Cu(NO3)2 (I41/a)
functional: r²SCAN+U+rVV10
volume: 15 Å³ per atom
measured: Cu(NO3)2 (Pmn21): volume 12.92 Å³/atom (diffraction)

Pb2ZnO2Br2 (C2/m, monoclinic)
functional: r²SCAN+rVV10
volume: 21 Å³ per atom